Computed values

We ran r2SCAN+rVV10 on beta-SnSe (Cmcm) and found that its band gap pressure coefficient is -96.0 meV/GPa, its theoretical V(dE_g/dV) is 3.33 eV, its theoretical direct band gap deformation potential ∂E_g,dir/∂ln V is 2.78 eV and its incompressibility K is 34.7 GPa. As measured, SnSe (Pnma) has a bulk modulus of 31 GPa (isothermal).

When CdRbBr2F (P2_1/m) is calculated with r2SCAN+rVV10, the energy separation ΔE to the next valence band is 0.10 eV.

When NiRhMo2 (P4/mmm) is calculated with PBEsol, the min. optical phonon freq. at Γ (imag. as negative) is 144.4 cm-1, the basal-plane ρ_e-ph at room temperature is 13.21 μΩ cm, the c-axis resistivity due to electron-phonon scattering at room temperature is 20.12 μΩ cm, the e-ph coupling constant is 0.486 and the mean free path of electrons at room temperature is 7.181 nm.

When Hf2CoZn (P4/mmm) is calculated with r²SCAN, the EFG tensor eigenvalue V_zz for Hf is -10.2 ×10²¹ V/m², the asymmetry parameter of the electric field gradient at Hf is 0.76, the Hf quadrupolar coupling constant C_Q (absolute value) is 835 MHz, the highest ν_NQR(Hf) is 168 MHz, the EFG tensor eigenvalue V_zz for Co is 1.57 ×10²¹ V/m² and the asymmetry parameter of the electric field gradient at Co is 0.17.

When Zn2Au4Y (I4/mmm) is calculated with r²SCAN, the nearest-neighbour spacing d(Zn–Zn) is 2.64 Å, the nearest-neighbour spacing d(Au–Au) is 2.77 Å and the shortest Y–Au bond length is 2.94 Å.

We ran r²SCAN on Ga2Ba2KF11 (I4/mmm) and found that its effective mass of holes in the a–b plane is 8.6 m_e.

When YCo9Si4 (I4/mcm) is calculated with PBEsol+DMFT at 600 K with a fixed double counting, the magnetic-ion PDOS normalized to the total DOS at the poorer DMFT gap edge (0 when the gap is absent or determined by a wide band) is 0.00 %.

We ran r²SCAN on In2Ca3P4 (Pnnm) and found that its averaged Ca self-IFC is 73 N/m, its averaged In self-IFC is 131 N/m and its averaged P self-IFC is 115 N/m.

When orthorhombic Cu2GeTe3(121)/tetragonal Sr4As2O(101) is calculated with r2SCAN+rVV10, the minimum atom–atom distance between film and substrate is 1.78 Å and the interface dipole barrier is 2.20 eV.

When Mn2NiTeO6 (R3) is calculated with r2SCAN+U, the site magnetic moment (max.) is 4.17 μ_B, the saturation magnetic polarisation J_s is 0.21 T and the min(E_non-FM) − E_FM is -28.7 meV per magnetic atom.

When the rhombohedral Sb(0001)/α-BiTaO4(010) interface is calculated with r2SCAN+rVV10 with HSE06 band edges (remark: this method failed a lab check: a barrier's change between two metals on one substrate), the n-type SBH is 2.25 eV and the p-type SBH is 1.97 eV.

When Cu3La8O16 (P1) is calculated with r²SCAN, the elastic tensor component C45 is 2.2 GPa, the elastic tensor component C46 is 1.8 GPa and the elastic tensor component C56 is -1.8 GPa.

We ran PBEsol+DMFT on HfTiSe2Te2 (P3m1) and found that its largest paramagnetic-state d-shell local moment at long times is 0.090 μ_B, its largest equal-time local magnetic moment of any d shell is 1.494 μ_B and its quasiparticle mass enhancement is 1.111.

We ran r2SCAN+rVV10 shifted to the HSE06 gap on Cd2ZnSe3 (Imm2) and found that its refractive index along the a axis at 589 nm is 2.71, its refractive index n_b at 589 nm is 2.74 and its refractive index at 589 nm for light polarized along c is 2.75.

We ran r2SCAN+rVV10 with HSE06 band edges on hydrogen at an interstitial site (H(i)) in SI2O6 (C2/c) (chemical potentials set by the host's decomposition products) and found that its ΔH_f (E_F = E_VBM + E_g/2) is 1.10 eV.

We ran r2SCAN+rVV10 and r2SCAN on SnP2S6 (R3) (remark: signs depend on the cell's orientation) and found that its piezo coefficient d11 is 0.1 pC/N, its piezo coefficient d14 is -9.4 pC/N, its piezo coefficient d15 is 0.8 pC/N, its piezo coefficient d22 is -1.0 pC/N, its piezo coefficient d31 is -0.1 pC/N and its piezo coefficient d33 is 0.7 pC/N.